Within r²SCAN, Ru3Al2B2 (Cmmm) (ISPIN = 1) is found to have a volume of 12.3 Å³/atom. Within r²SCAN, CuAl4 (I4/m) is found to have a volume of 15.0 Å³/atom. Zr5Nb (P-62m) was studied in r²SCAN, where its volume equals 22.5 Å³/atom. Within r2SCAN+U, Ba2CoF6 (I4/mmm) is found to have a volume of 15.1 Å³/atom. Within r²SCAN, Li3In2 (R-3m) is found to have a volume of 18.9 Å³/atom. Experiment gives Li3In2 (R-3m) a volume of 19.18 Å³/atom (diffraction). Li3Sb (Fm-3m) (at 3 GPa) was studied in r²SCAN, where its volume equals 16.1 Å³/atom. Experimentally, Li3Sb (Fm-3m) at ambient pressure has a volume of 17.64 Å³/atom (diffraction). Within r²SCAN, V2Mn3Si2 (Immm) is found to have a volume of 13.6 Å³/atom. Cs2CaTa2O7 (R-3m) was studied in HSE06, where its volume equals 23.1 Å³/atom. Within r²SCAN, HgZr2TiS6 (R-3m) is found to have a volume of 24.4 Å³/atom. Within vdW-DF-cx, L21 AuAgZn2 is found to have a volume of 15.3 Å³/atom. Experiment gives it a volume of 15.60 Å³/atom (diffraction). ZrWC (P3m1) was studied in r²SCAN, where its volume equals 14.4 Å³/atom. NbIr (P4/mmm) was studied in vdW-DF-cx, where its volume equals 15.7 Å³/atom. As measured, NbIr (P4/mmm) has a volume of 15.66 Å³/atom (diffraction).